DFT results

Crystal	Space group	Case	Functional	Remark	Result	observed
iron chromite	No. 227	-	r²SCAN+U	in the listed cell's axes, as a mean over any domains of the calculated I4_1/amd structure	C11 259 GPa; C12 161 GPa; C13 161 GPa; C33 259 GPa; C44 93.8 GPa; C66 93.8 GPa	C11 322 GPa (chromite, spinel, single crystal, 298 K), C12 143.7 GPa (chromite, single crystal, 298 K), C44 116.7 GPa (chromite, single crystal, 298 K)
HfMnPdRh	F-43m	-	HSE06	doubtful: the cell is unstable against strain in DFT	C11 129.5 GPa; C12 173.8 GPa; C44 68.72 GPa	-
zinc arsenide	No. 164	at the lattice parameters of Zn3Sb2	MACE-MPA-0 (machine-learned potential)	-	C11 -21.46 GPa; C12 83.36 GPa; C13 2.25 GPa; C33 43.20 GPa; C44 -199.5 GPa	-
Ir2PdGa	No. 123	-	r2SCAN	doubtful: the cell is unstable against strain in DFT	C11 437.4 GPa; C12 91.84 GPa; C13 238.2 GPa; C33 312.3 GPa; C44 164.1 GPa	-
wulfenite (lead molybdate)	No. 88	-	RPBE	from a calculation that gave no moduli	C11 72.8 GPa; C12 55.0 GPa; C13 39.1 GPa; C33 66.7 GPa; C44 15.0 GPa; C66 21.2 GPa	C11 108 GPa (single crystal, 293 K), C12 68.3 GPa (single crystal), C13 53 GPa (wulfenite, 298 K), C33 92 GPa (ultrasound velocities), C44 26.4 GPa (wulfenite, single crystal, 298 K), C66 33.7 GPa (single crystal)
NiIn4Ag	No. 123	-	MACE-MPA-0 (machine-learned potential)	-	C11 71.22 GPa; C12 48.87 GPa; C13 40.35 GPa; C33 65.78 GPa; C44 -19.85 GPa	-
BeAlSiO4(OH)	P21/c	-	r2SCAN	-	C11 298 GPa; C12 87.4 GPa; C13 105 GPa; C33 327 GPa; C44 108 GPa; C66 82.9 GPa	-
Ga2STe2	No. 109	-	PBEsol	doubtful: the cell is unstable against strain in DFT	C11 66.01 GPa; C12 13.93 GPa; C13 5.93 GPa; C33 34.44 GPa; C44 12.35 GPa	-